Simulation summary

Formula; Space group; Method; Volume per atom [Å³ per atom]; expt.
molybdenum(IV) oxide; I4/m; r²SCAN; 12.5; MoO2 (P21/c): volume 10.83 Å³/atom (diffraction)
SmHS; P-6m2; r²SCAN; 16.3; -
IrGaLaO6; P-31c; r²SCAN; 13.3; -
RuNi; P4/mmm; r²SCAN; 12.0; -